PBE0 gives C54 titanium disilicide [Fddd, No. 70] a volume of 13.8 Å³/atom. Experiment gives it a volume of 14.14 Å³/atom (diffraction).
DFT (r2SCAN) predicts that URe3O12 [Im-3m, No. 229] has a volume of 14.5 Å³/atom.
DFT (LDA) predicts that RbKPo [I-4m2, No. 119] has a volume of 48.1 Å³/atom.
PET-OMat-S (machine-learned potential) predicts that WFeB2 [Pnma, No. 62] (+1% uniaxial strain along [001]) has a volume of 9.3 Å³/atom.
DFT (r2SCAN) gives Fe2Co8Ni [C2/m] a volume of 11.0 Å³/atom.
DFT (LDA) gives BaTeSe2 [P4mm, No. 99] a volume of 29.5 Å³/atom.
CHGNet 0.3.0 (machine-learned potential) predicts that KRuO3 [Pm-3m] has a volume of 12.2 Å³/atom.
DFT (PBEsol) gives Ba4La4SbAs3 [Amm2] (remark: doubtful: it relaxed to a cell whose proportions differ from the given one's by over 8%) a volume of 33.0 Å³/atom.
DFT (r2SCAN) gives Y2PdAl [Fm-3m, No. 225] a volume of 22.9 Å³/atom.
DFT (r2SCAN) predicts that Ag2CuIn [I-4m2, No. 119] has a volume of 16.9 Å³/atom.
r2SCAN+rVV10 predicts that Zr2(PO4)2(SeO4) [Pc] has a volume of 14.6 Å³/atom.
DFT (PBE) gives orthorhombic perovskite lanthanum indate a volume of 14.4 Å³/atom. Experimentally, it has a volume of 13.97 Å³/atom (295 K, diffraction).
BEEF-vdW gives CuGeNS [P63mc, No. 186] a volume of 21.7 Å³/atom.
rSCAN predicts that MgPbP2 [I-42d, No. 122] has a volume of 26.4 Å³/atom.
r2SCAN+rVV10 predicts that chromium antimony triselenide [Pnma, No. 62] has a volume of 23.5 Å³/atom.
DFT (PBEsol) gives Fe3Mo3Ge2 [R32, No. 155] a volume of 13.1 Å³/atom.
r2SCAN+rVV10 gives Y6PdSb2 [P-62m] a volume of 27.4 Å³/atom.
r2SCAN+rVV10 gives a random alloy of Pb0.257Sn0.743Te [Fm-3m] a volume of 32.6 Å³/atom.
DFT (r2SCAN) predicts that ZrOsTe [F-43m] has a volume of 21.1 Å³/atom.
DFT (r2SCAN) gives BaPdGe2 [Cmcm] a volume of 23.6 Å³/atom.
SevenNet-l3i5 (machine-learned potential) predicts that In5AlP4Sb2 [P3m1] has a volume of 28.5 Å³/atom.
PET-OMAD-S (machine-learned potential) gives ZrTiWSi6 [P2, No. 3] a volume of 14.4 Å³/atom.
DFT (r2SCAN) predicts that W2B [I41/amd] has a volume of 12.2 Å³/atom. When W2B (I4/mcm) is measured, the volume is 12.26 Å³/atom (diffraction).
r2SCAN+rVV10 predicts that rubidium monophosphide [Pnma, No. 62] has a volume of 29.7 Å³/atom.